{"compound": "Al3PSb2", "space_group": "Imm2", "method": "PBEsol", "lowest optical phonon at the zone centre (negative if imaginary) [cm⁻¹]": 61.62, "mean linear thermal expansion coefficient at 300 K [10⁻⁶/K]": 3.633, "mean Grüneisen parameter at 300 K": 0.481, "heat capacity at constant pressure at 300 K [J/(mol K)]": 133.26, "entropy at 298.15 K [J/(mol K)]": 176.64}
{"compound": "defect chalcopyrite zinc aluminum selenide (ZnAl2Se4)", "method": "PBEsol", "lowest optical phonon at the zone centre (negative if imaginary) [cm⁻¹]": 79.68, "mean linear thermal expansion coefficient at 300 K [10⁻⁶/K]": 8.074, "mean Grüneisen parameter at 300 K": 0.644, "heat capacity at constant pressure at 300 K [J/(mol K)]": 160.44, "entropy at 298.15 K [J/(mol K)]": 230.30}
{"compound": "AlBP2", "space_group": "P-4m2", "method": "PBEsol", "lowest optical phonon at the zone centre (negative if imaginary) [cm⁻¹]": 179.4, "mean linear thermal expansion coefficient at 300 K [10⁻⁶/K]": 3.343, "thermal expansion coefficient across the c axis at 300 K [10⁻⁶/K]": 3.348, "thermal expansion coefficient along the c axis at 300 K [10⁻⁶/K]": 3.333, "mean Grüneisen parameter at 300 K": 0.585, "heat capacity at constant pressure at 300 K [J/(mol K)]": 74.40}
{"compound": "aurostibite (gold diantimonide) (AuSb2)", "system": "external pressure of 4 GPa", "method": "PBEsol", "lowest optical phonon at the zone centre (negative if imaginary) [cm⁻¹]": 37.02, "mean linear thermal expansion coefficient at 300 K [10⁻⁶/K]": 7.095, "mean Grüneisen parameter at 300 K": 1.338, "heat capacity at constant pressure at 300 K [J/(mol K)]": 74.01, "entropy at 298.15 K [J/(mol K)]": 129.90, "measured": "AuSb2 (Pa-3) at ambient pressure: heat capacity 76.02 J/(mol K) (298.15 K, adiabatic calorimetry), standard entropy 28.5 cal/(mol K) (298 K)"}
{"compound": "Heusler TiNi2Ga", "space_group": "Fm-3m", "method": "PBEsol", "lowest optical phonon at the zone centre (negative if imaginary) [cm⁻¹]": 123.1, "mean linear thermal expansion coefficient at 300 K [10⁻⁶/K]": 12.03, "mean Grüneisen parameter at 300 K": 2.074, "heat capacity at constant pressure at 300 K [J/(mol K)]": 97.68, "entropy at 298.15 K [J/(mol K)]": 129.36}
{"compound": "cubic CaH2 (calcium hydride)", "space_group": "#225", "method": "PET-OMAD-S (machine-learned potential)", "lowest optical phonon at the zone centre (negative if imaginary) [cm⁻¹]": 724.3, "mean linear thermal expansion coefficient at 300 K [10⁻⁶/K]": 16.79, "mean Grüneisen parameter at 300 K": 1.384, "heat capacity at constant pressure at 300 K [J/(mol K)]": 38.97, "entropy at 298.15 K [J/(mol K)]": 35.97, "measured": "CaH2 (Pnma): heat capacity 41 J/(mol K) (single crystal, 298 K); CaH2 (orthorhombic, Pnma): standard entropy 42 J/(mol K) (298 K)"}
{"compound": "InBP2", "space_group": "R3m", "method": "PET-OMAD-S (machine-learned potential)", "lowest optical phonon at the zone centre (negative if imaginary) [cm⁻¹]": 99.58, "mean linear thermal expansion coefficient at 300 K [10⁻⁶/K]": 5.028, "thermal expansion coefficient across the c axis at 300 K [10⁻⁶/K]": 6.588, "thermal expansion coefficient along the c axis at 300 K [10⁻⁶/K]": 1.908, "mean Grüneisen parameter at 300 K": 0.671, "heat capacity at constant pressure at 300 K [J/(mol K)]": 81.20}
{"compound": "hexagonal gallium phosphide (GaP)", "method": "PBEsol", "lowest optical phonon at the zone centre (negative if imaginary) [cm⁻¹]": 73.16, "mean linear thermal expansion coefficient at 300 K [10⁻⁶/K]": 4.824, "thermal expansion coefficient across the c axis at 300 K [10⁻⁶/K]": 4.766, "thermal expansion coefficient along the c axis at 300 K [10⁻⁶/K]": 4.939, "mean Grüneisen parameter at 300 K": 0.674, "heat capacity at constant pressure at 300 K [J/(mol K)]": 43.78, "measured": "GaP (F-43m): Grüneisen parameter 0.76 (high-temperature value, thermal expansion), heat capacity 44.4 J/(mol K) (298 K); GaP (cubic, F-43m): linear thermal expansion coefficient 4.7 10⁻⁶/K (single crystal, 300 K); GaP (zincblende, F-43m): linear thermal expansion coefficient 5.3 10⁻⁶/K (300 K), linear thermal expansion coefficient 5.3 10⁻⁶/K (single crystal, 300 K, n-type, 1-8e16 cm-3)"}
{"compound": "MgNi2Sn", "space_group": "Fm-3m", "method": "PBEsol", "lowest optical phonon at the zone centre (negative if imaginary) [cm⁻¹]": 131.8, "mean linear thermal expansion coefficient at 300 K [10⁻⁶/K]": 15.37, "mean Grüneisen parameter at 300 K": 2.151, "heat capacity at constant pressure at 300 K [J/(mol K)]": 97.64, "entropy at 298.15 K [J/(mol K)]": 133.80}
{"compound": "tetragonal SrCd2Si2", "space_group": "#139", "method": "PBEsol", "lowest optical phonon at the zone centre (negative if imaginary) [cm⁻¹]": 41.66, "mean linear thermal expansion coefficient at 300 K [10⁻⁶/K]": 17.41, "mean Grüneisen parameter at 300 K": 1.781, "heat capacity at constant pressure at 300 K [J/(mol K)]": 122.00, "entropy at 298.15 K [J/(mol K)]": 191.85}
{"compound": "hcp strontium (Sr)", "method": "PET-OMAD-S (machine-learned potential)", "lowest optical phonon at the zone centre (negative if imaginary) [cm⁻¹]": 42.08, "mean linear thermal expansion coefficient at 300 K [10⁻⁶/K]": 23.18, "thermal expansion coefficient across the c axis at 300 K [10⁻⁶/K]": 24.29, "thermal expansion coefficient along the c axis at 300 K [10⁻⁶/K]": 20.95, "mean Grüneisen parameter at 300 K": 1.036, "heat capacity at constant pressure at 300 K [J/(mol K)]": 25.24, "measured": "Sr (Fm-3m): linear thermal expansion coefficient 22.5 10⁻⁶/K (298 K), Grüneisen parameter 0.9, heat capacity 26 J/(mol K) (298 K); Sr (fcc, Fm-3m): linear thermal expansion coefficient 22.6 10⁻⁶/K (293 K)"}
{"compound": "perovskite KZnF3", "space_group": "Pm-3m", "method": "PBEsol", "lowest optical phonon at the zone centre (negative if imaginary) [cm⁻¹]": 120.3, "mean linear thermal expansion coefficient at 300 K [10⁻⁶/K]": 14.52, "mean Grüneisen parameter at 300 K": 1.254, "heat capacity at constant pressure at 300 K [J/(mol K)]": 114.80, "entropy at 298.15 K [J/(mol K)]": 151.15, "measured": "linear thermal expansion coefficient 15 10⁻⁶/K (295 K, X-ray diffraction)"}